First-principles data

formula, space group, functional, QP energy gap at the vertex-corrected QSGW level [eV], lowest direct QP bandgap (QSGW incl. vertex correction) [eV], lab value
SiAs, "R3m, no. 160", QSGW with the vertex, 1.17, 2.60, "SiAs (C2/m): band gap = 1.45 eV (powder, diffuse reflectance)"